Computed values

With DFT-r2SCAN, we obtain for Sc and W on each other's sites in Sc2W3O12 (space group Pbcn) (charge: 0) an energy cost of swapping two nearby atoms of 4.50 eV.

Calculations on NbMnCoPt intermetallic (space group No. 47) with DFT-r2SCAN yield a Pt 5d orbital occupancy per atom of 8.9 and a platinum 5d band centre (filled states only, Fermi level at zero) of -4.34 eV.

Calculations on cubic rubidium nickel trifluoride with r²SCAN+U yield a ΔE_hull of 0.0 meV per atom and a density ρ of 4.92 g/cm3. Experimentally, RbNiF3 (6H, P63/mmc) has a density of 4.74 g/cm³ (powder, X-ray density, X-ray diffraction).

With PBEsol0, we obtain for BInNP (space group No. 156) (under 5 GPa) a volume per atom of 13 Å³ per atom.

Calculations on dizinc titanate (space group No. 164) with DFT-r2SCAN (remark: without LO-TO splitting) yield a highest Γ-point phonon frequency of 758 1/cm. In the lab, Zn2TiO4 (alloy, Fd-3m) shows a highest zone-centre phonon of 721 cm⁻¹ (295 K, polarized Raman).

Calculations on BaCu4Si2 (space group Cmmm) with DFT-r2SCAN yield a ρ × λ (worst axis) of 16.6 ×10⁻¹⁶ Ω m².

With DFT (LDA), we obtain for CaHgO2 (calcium mercury oxide) (space group No. 166) a theoretical Eg of 2.4 eV.

With r²SCAN+rVV10 shifted to the HSE06 gap, we obtain for BrHHfTe (space group No. 160) a no(589 nm) of 3.46 and a c-axis refractive index at 589 nm of 2.90.

With r²SCAN+D3(BJ), we obtain for ScIn3AlN5 (scandium indium aluminum nitride) (space group No. 160) a wavenumber of the lowest-lying optical phonon at the Brillouin zone centre (negative if imaginary) of 54.76 1/cm.

Calculations on K2VF5 (potassium vanadium fluoride) (space group No. 71) with r²SCAN+U shifted to the HSE06 gap yield a direct optical absorption onset E_onset at 1 μm⁻¹ of 6.31 eV, a theoretical blueshift of the absorption onset from the bandgap of 2.57 eV, a direct optical absorption onset E_onset at 10 μm⁻¹ of 6.34 eV, a direct-transition absorption coefficient α(589 nm) of 0.00 per μm and an ideal solar cell efficiency η (thickness L = 0.5 μm, direct absorption) of 0.0 %.

With HSE06 with spin-orbit coupling where it matters, averaged at 300 K, over all directions, we obtain for half-Heusler NbRuSb (space group F-43m) an avg. mh* at the HSE06 level of 0.69 m₀.

With DFT-PBEsol, we obtain for the (10-10) surface of kotulskite (PdTe) (space group P63/mmc) (7.2 Å film) an E_surf of 0.5 J/m^2.